{"compound": "B12O19Sr", "space_group": "Pmn2_1", "method": "HSE06", "calculated energy gap [eV]": 9.04}
{"compound": "3R-tungsten(IV) selenide", "system": "-0.5% biaxial strain in the (0001) plane", "method": "HSE06+D3(BJ)", "calculated energy gap [eV]": 1.29, "observed": "unstrained WSe2 (2H, P63/mmc): band gap 1.2 eV (bulk, indirect)"}
{"compound": "LaAgSi", "space_group": "P63mc", "method": "HSE06", "calculated energy gap [eV]": 0.00}
{"compound": "rock-salt SrS", "space_group": "Fm-3m", "system": "on the r2SCAN+rVV10 structure", "method": "HSE06 with spin-orbit coupling", "calculated energy gap [eV]": 3.40, "observed": "band gap 4.1 eV"}
{"compound": "Co2LaO6Y", "space_group": "Pmc2_1", "method": "HSE06", "calculated energy gap [eV]": 2.99}
{"compound": "Ag5CaSi", "space_group": "P4/mmm", "system": "on the lattice of CaPd5Si", "method": "HSE06", "calculated energy gap [eV]": 0.00}
{"compound": "Al3SSe2", "space_group": "P3m1", "system": "at 3 GPa", "method": "LDA", "calculated energy gap [eV]": 0.85}
{"compound": "MoxPt1−xS2 (x = 0.95)", "space_group": "R3m", "system": "random mixed crystal", "method": "HSE06", "calculated energy gap [eV]": 0.88}
{"compound": "MgSe2Zn", "space_group": "P-4m2", "system": "+1.5% biaxial strain in the (001) plane", "method": "HSE06", "calculated energy gap [eV]": 2.80}
{"compound": "SrCa4(PO4)3F", "space_group": "P63", "method": "HSE06", "calculated energy gap [eV]": 7.48}
{"compound": "Al2Pd2Zn3", "space_group": "C2/m", "method": "PBEsol", "calculated energy gap [eV]": 0.00}
{"compound": "AlNZr3", "space_group": "Cmcm", "system": "+2% uniaxial strain along [010]", "method": "LDA", "calculated energy gap [eV]": 0.00}
{"compound": "AlC2Ta3", "space_group": "R3m", "method": "r²SCAN", "calculated energy gap [eV]": 0.00}
{"compound": "Au5Pt", "space_group": "P-62m", "method": "r²SCAN", "calculated energy gap [eV]": 0.00}
{"compound": "F3NpO", "space_group": "C2/m", "method": "r²SCAN+rVV10", "calculated energy gap [eV]": 1.44}
{"compound": "AgAlP2S6", "space_group": "P-31c", "method": "HSE06+D3", "calculated energy gap [eV]": 2.93}
{"compound": "Ta2MoTe2S4", "space_group": "P3m1", "method": "HSE06", "calculated energy gap [eV]": 0.00}
{"compound": "Zr2IrAu", "space_group": "Pmc21", "method": "TASK", "calculated energy gap [eV]": 0.00}
{"compound": "K4Nb2O7", "space_group": "C2/m", "method": "r²SCAN0", "calculated energy gap [eV]": 6.65}
{"compound": "GaLi4O6Sb", "space_group": "C2", "method": "HSE06", "calculated energy gap [eV]": 5.61}
{"compound": "1T-PtS2", "space_group": "P-3m1", "system": "on the r2SCAN+rVV10 structure", "method": "DD-r²SCANH with spin-orbit coupling", "calculated energy gap [eV]": 1.16, "observed": "band gap 0.95 eV"}
{"compound": "Be5N4Ti", "space_group": "R3m", "method": "HSE06", "calculated energy gap [eV]": 1.85}
{"compound": "PtY4", "space_group": "I-42d", "method": "r²SCAN", "calculated energy gap [eV]": 0.00}
{"compound": "Al4CuGa2La", "space_group": "P4/mmm", "method": "HSE06", "calculated energy gap [eV]": 0.00}
{"compound": "Mo2S4Se2Ti", "space_group": "P3m1", "method": "HSE06", "calculated energy gap [eV]": 0.38}
{"compound": "NiBiSb", "space_group": "Pmn21", "method": "HSE06", "calculated energy gap [eV]": 0.00}
{"compound": "CaGa3Zn", "system": "thin film exposing the (100) face, about 8 Å thick, with Eu for the outermost Ca", "method": "r²SCAN", "calculated energy gap [eV]": 0.00}
{"compound": "PdSe4Sn", "space_group": "P2/m", "method": "r²SCAN+rVV10", "calculated energy gap [eV]": 0.00}
{"compound": "C14H12N2O", "space_group": "P-1", "method": "HSE06", "calculated energy gap [eV]": 3.72}
{"compound": "AgBa2Si", "space_group": "Amm2", "method": "r²SCAN", "calculated energy gap [eV]": 0.00}
{"compound": "C12H10CdCl2N2O6", "space_group": "P2_1/c", "method": "r²SCAN+rVV10", "calculated energy gap [eV]": 3.60}
{"compound": "Ba3MnO9Sb2", "space_group": "P-3m1", "method": "HSE06", "calculated energy gap [eV]": 0.71}